First-principles data

Calculations on pyrochlore lanthanum zirconium oxide with the RPA on formation and cohesion (on r2SCAN's orbitals) (remark: from hcp Zr) yield a formation energy in the random phase approximation of -3.74 eV/atom. As measured, it has a formation enthalpy of -4102 kJ/mol (powder, 298 K, high-temperature oxide melt drop solution calorimetry).
Calculations on Co8Zn in I4/mmm with the RPA on formation and cohesion (on r2SCAN's orbitals) (remark: from ferromagnetic hcp Co) yield a formation energy in the random phase approximation of 0.11 eV/atom.
With the RPA on formation and cohesion (on r2SCAN's orbitals), we obtain for Np2Ru3Si in R-3m a formation energy in the random phase approximation of -0.34 eV/atom.
Calculations on sodium barium magnesium iodide (Na2BaMgI6) in R3 with the RPA on formation and cohesion (on r2SCAN's orbitals) yield a formation energy in the random phase approximation of -1.57 eV/atom and an atomisation energy per atom within the random phase approximation (RPA) of 2.79 eV/atom.
With the RPA on formation and cohesion (on r2SCAN's orbitals), we obtain for tetragonal calcium titanium trioxide perovskite (remark: from hcp Ti) a formation energy in the random phase approximation of -3.36 eV/atom. Experimentally, CaTiO3 (α) has a formation enthalpy of -1658.5 kJ/mol (298 K).